DFT results

| compound | symmetry | case | expt. | theory | remark | result |
|---|---|---|---|---|---|---|
| RbIrSbO6 | P312 | - | - | r2SCAN meta-GGA | - | volume per atom 16.9 Å3/atom |
| Ag2Al2SSe3 | C2 | +1.2% uniaxial strain along [100] | - | r2SCAN meta-GGA | - | lowest zone-center optical phonon frequency (negative if imaginary) 27.62 cm^-1; mean clamped-ion dielectric constant 5.898; polarization-averaged long-wavelength refractive index 2.429 |
| BaPdGe | P213 | - | - | r2SCAN meta-GGA | - | volume per atom 26.3 Å3/atom |
| PtAsP | P213 | (210)-oriented surface, P-terminated, with a half-occupied layer of Pt, As, As and As beneath, from the bulk band edges | - | r2SCAN meta-GGA | - | E_vac − E_CBM 4.62 eV |
| K2LaAcTe4 | P2/m | - | - | r2SCAN shifted to the HSE06 gap+SOC | - | theoretical optical absorption onset relative to Eg 0.44 eV; direct optical absorption onset E_onset at 10 μm⁻¹ 2.75 eV; 589 nm absorption coefficient due to k-conserving transitions 0.00 per μm; maximum theoretical PV efficiency for a 0.5-micrometer-thick absorber (direct absorption only) 10.4 % |
| Ba8Mn3N8 | C2/m | - | - | r2SCAN meta-GGA | - | Ba 5p orbital occupancy per atom 6.0; occupied Ba 5p band center relative to the Fermi level -13.58 eV; Mn 3d orbital occupancy per atom 5.3; occupied Mn 3d band center relative to the Fermi level -3.11 eV; N 2p orbital occupancy per atom 4.4; occupied N 2p band center relative to the Fermi level -3.09 eV |
| C16H6O8Pb2 | C2/m | electrons in the conduction band | - | HSE06+SOC | - | maximum S²σ/τ at 300 K 6.7 ×10¹⁰ W/(m K² s); maximum S²σ/τ at 600 K 14 ×10¹⁰ W/(m K² s); maximum S²σ/τ at 900 K 19 ×10¹⁰ W/(m K² s) |
| La5Pb3 | P63/mcm | - | formation enthalpy = -575.7 kJ/mol, or -0.7458 eV/atom (direct isoperibol calorimetry) | r2SCAN meta-GGA | - | E_f -0.75 eV per atom |
| GeSe2 | Fdd2 | (010)-oriented surface, terminated by a half-occupied layer of Se, with Ge beneath and, on the other side, terminated by a half-occupied layer of Se, with Se and Ge beneath | - | r2SCAN+rVV10 | - | average surface energy of the two slab faces 0.43 J m-2; ESS − EV (filled surface states) 0.49 eV; mean direction-averaged surface stress (tensile positive) 0.3 N/m |
| CaLaCrTaO6 | Pc | - | - | r2SCAN+U | without LO-TO splitting | highest-frequency Γ mode without LO–TO splitting 761 cm^-1 |
| tetragonal RbAlF4(001)/triclinic Ca2V2O7(101) heterointerface | - | - | - | r2SCAN+rVV10 with HSE06 band edges | - | VBM of the film relative to the substrate -1.57 eV; CBM of the film relative to the substrate 3.58 eV |
| Mg3Y2Au4 | P-3m1 | (0001)-oriented surface, d_slab = 9.5 Å | - | HSE06 hybrid DFT | - | work function 3.61 eV |
| Sm3NbO4S3 | Pna21 | - | - | r2SCAN meta-GGA | - | mean Bader basin volume V_Bader of Sm 15.8 Å³; mean Bader basin volume V_Bader of Nb 10.4 Å³; mean Bader basin volume V_Bader of O 12.7 Å³; mean Bader basin volume V_Bader of S 25.2 Å³ |
| alpha-PbO2-type GeO2 | Pbcn | - | bulk modulus = 256 GPa (powder, diamond-anvil X-ray diffraction) | DFT (PBEsol) | - | incompressibility 240 GPa |
| Li2SrZr2N4 | R-3m | temperature: 300, bands: hse06, carriers: electrons, doping: 19 | - | r2SCAN's bands fitted to HSE06's (with spin-orbit coupling) | - | energy gap Eg of the band structure used, at the HSE06+SOC level 1.73 eV |
| Ba2IrO6 | Fm-3m | under biaxial strain of +1.5% in the (110) plane | - | DFT (PBEsol) | - | near-Fermi-level density of states (DOS, window half-width ≈ 0.2 eV) 0.592 states/eV per atom; E_strain 2.022 meV/atom; mean in-plane stress σ∥ (positive = tensile) 1.442 GPa |